Computed values

Q: What does r²SCAN+rVV10 give for amorphous 53ZrO2–47SiO2 (mol%) (remark: a learned potential made the glass; this method failed its lab check; its conductivities tend to be low)?
A: The κ_AF at 100 K is 0.397 W m⁻¹ K⁻¹, the κ_AF at 150 K is 0.540 W m⁻¹ K⁻¹, the κ_AF at 200 K is 0.640 W m⁻¹ K⁻¹, the κ_AF at 250 K is 0.711 W m⁻¹ K⁻¹, the κ_AF at 400 K is 0.835 W m⁻¹ K⁻¹ and the κ_AF at 500 K is 0.878 W m⁻¹ K⁻¹.

Q: What does r2SCAN meta-GGA give for Y5Ru2Rh intermetallic [I4/mcm, #140]?
A: The ruthenium electric field gradient (V_zz) is 0.78 ×10²¹ V/m², the Ru quadrupolar asymmetry parameter η_Q is 0.01, the magnitude of the Ru quadrupole coupling constant is 8.62 MHz, the highest ν_NQR(Ru) is 2.59 MHz, the rhodium electric field gradient (V_zz) is -5.78 ×10²¹ V/m² and the Rh quadrupolar asymmetry parameter η_Q is 0.00.

Task: estimate the PET-OMAD-S (machine-learned potential) result for copper selenide (Cu3Se2) [R32, #155] (ε_biax = +2.4% in the (0001) plane).
Answer: atomic volume 16.4 Å3/atom
Measurements on unstrained Cu3Se2 (P-421m) find a volume of 17.56 Å³/atom (diffraction).

Task: estimate the HSE06 hybrid DFT result for a Cr dopant on a Cu site (CrCu) in AgCuCdSiSe4 [I-4, #82].
Answer: E(+/0) - E_VBM 0.94 eV and E_CBM - E(+/0) 0.43 eV

Q: What does r2SCAN meta-GGA give for LaAu2In intermetallic [P63/mmc, #194]?
A: The In 5s electron count per atom (filled states) is 1.3, the E_F-referenced center of mass of the occupied In 5s partial DOS is -5.71 eV, the In 5p electron count per atom (filled states) is 2.2 and the E_F-referenced center of mass of the occupied In 5p partial DOS is -2.64 eV.

Task: estimate the r²SCAN+rVV10 result for thulium iron antimonide (Tm6FeSb2) [P-62m, #189] (remark: 4f levels left out).
Answer: DOS at E_F with SOC 0.58 per eV per atom

Task: estimate the HSE06 hybrid DFT result for Cl_i diffusion in zinc blende ZnS (q=-1) (remark: r2SCAN's value in the smaller cell, where this and the later corrections are taken, differs from the larger cell's by 0.23 eV; this method missed its lab check).
Answer: 3D migration barrier 0.41 eV

Q: What does PET-OMAD-S (machine-learned potential) give for Ge9C [R3m, #160] (under uniaxial strain of +1.6% in the [0001] direction, other dimensions fixed)?
A: The lowest ω_opt(Γ) (< 0 if imaginary) is 43.33 cm⁻¹.

Q: What does r2SCAN meta-GGA give for Nb6MnGa intermetallic [Pm-3, #200]?
A: The saturation magnetic polarisation J_s is 0.039 T and the spin polarization at E_F is 1 %.

Task: estimate the M06-SX result for Cs2CuMnI3Cl3 [Fmm2, #42].
Answer: calculated band gap E_g 1.23 eV

Task: estimate the r2SCAN meta-GGA result for Y2RhSn2 [C2/m].
Answer: average interband ε₂ between 800 and 2500 nm 26

Q: What does r²SCAN+rVV10 give for monoclinic ZnWO4(010) deposited on rhombohedral NaHF2(01-12)?
A: The W_sep is 0.396 J m-2, the d_min (film–substrate) is 2.23 angstrom and the dipole-induced potential shift at the interface is 0.641 eV.

Q: What does r²SCAN with HSE06 band edges give for a Sn dopant on a Ga site (SnGa) in BaGa2Si2O8 [C2/c, #15] (Wyckoff position 8f (0.08, 0.12, 0.53)) (remark: further charges may be stable)?
A: The E(+/-) - E_VBM is 4.18 eV and the E_CBM - E(+/-) is 1.82 eV.

Task: estimate the r2SCAN meta-GGA result for Ni2Cu intermetallic [Immm, #71].
Answer: atomic volume 10.8 Å3/atom

Q: What does DFT (PBEsol) give for Hf2Ni [I4/mcm]?
A: The bulk modulus B is 143 GPa.

Task: estimate the MACE-MPA-0+D3(BJ) (machine-learned potential) result for cesium rubidium rhenium oxide (CsRb2ReO4) [I-4, #82].
Answer: bulk modulus B 34 GPa